Simulation summary

At the DFT-r2SCAN level, Sc5AuIn4 [P4/mmm] shows a ρ × λ (worst axis) of 18.4 ×10⁻¹⁶ Ω m².
At the DFT-r2SCAN level, BaSrCa2Pd [P4/mmm, #123] shows a magnetic moment at the Ba site of 0.15 Bohr magnetons and a magnetic moment at the Pd site of 0.07 Bohr magnetons.
At the r2SCAN+DMFT at 600 K with a fixed double counting level, LuRuGe2 [Pbam, #55] shows a share of the density of states projected onto magnetic ions at the poorer gap edge in dynamical mean-field theory (0 if there is no gap or a wide band sets it) of 0.00 %.
According to DFT-HSE06, Ba3CaIrO6 [R-3c, #167] has a size of the largest magnetic moment inside any iridium atomic sphere of 0.52 Bohr magnetons.
At the PET-OMat-S (machine-learned potential) level, CrAl4 [I4/m, #87] shows a B_0 of 99 GPa.
At the DFT-r2SCAN level, VRu5Ga4 [P4/mmm, #123] shows a calculated E_g of 0.00 eV.
At the SevenNet-l3i5 (machine-learned potential) level, Ta4NiCo [I422] shows an average volume per atom of 15.7 Å³/atom.
According to DD-r2SCANH+SOC, Cs2KHS2O8 [C2/m, #12] has a calculated minimum direct energy gap of 9.967 eV.
According to DFT-r2SCAN, Hf2TiTaN [P4/mmm, #123] has an electric field gradient (EFG) V_zz at hafnium nuclei of -20.1 ×10²¹ V/m², a Hf quadrupolar asymmetry parameter η_Q of 0.01, an absolute value of eQV_zz/h at the hafnium nucleus of 1639 MHz, a highest ν_NQR(Hf) of 351 MHz, an electric field gradient (EFG) V_zz at titanium nuclei of -7.53 ×10²¹ V/m² and a Ti quadrupolar asymmetry parameter η_Q of 0.00.
According to r2SCAN+U, La3Al2MoO9 [P-3m1] has a mean Bader charge on lanthanum atoms of 2.14 e, a mean Bader charge on aluminum atoms of 2.60 e, a mean Bader charge on molybdenum atoms of 1.95 e and a mean Bader charge on oxygen atoms of -1.51 e.
According to r2SCAN + SOC, KBiMgI6 [P312, #149] has a VB spin splitting of 140 meV and a conduction-electron spin splitting of 290 meV.
According to HISS, Y5SnSe4 [I4/m, #87] has a calculated E_g of 0.00 eV.
According to DFT-PBEsol, RaN2 [C2/c, #15] (+1.5% equibiaxial strain in (010), other strain components zero) has a mean density of states in a window of roughly ±0.2 eV centred on E_F of 0.577 states/eV per atom, a strain-induced change in total energy of 2.810 meV atom⁻¹ and a mean biaxial stress (tension positive) of 1.694 GPa.
At the DFT-r2SCAN level, Sc5MgAu6 [Immm, #71] shows a real part of the dielectric function at 633 nm of -4.0 and an imaginary part of the dielectric constant at a wavelength of 633 nm of 6.5.
According to DFT-r2SCAN, CaRh2In [Fm-3m] has a lightness in the CIE L*a*b* color space of 78, an a* value of -3, a CIE b* of 4 and a chroma (C*_ab) of 5.
According to vdW-DF2, hcp Y [P63/mmc] has a shear modulus of a randomly oriented polycrystal of 22.7 GPa, an isotropic Young's modulus of 57.7 GPa, a polycrystalline Poisson's ratio ν of 0.270, a single-crystal elastic constant C11 of 70.0 GPa and a single-crystal elastic constant C13 of 24.1 GPa. In the lab, it shows a shear modulus of 25.6 GPa (hexagonal), a Young's modulus of 64.8 GPa (hcp), a Poisson's ratio of 0.265 (derived from other measured elastic data), a C11 of 77.9 GPa (hexagonal, single crystal, 298 K, adiabatic) and a C13 of 20 GPa.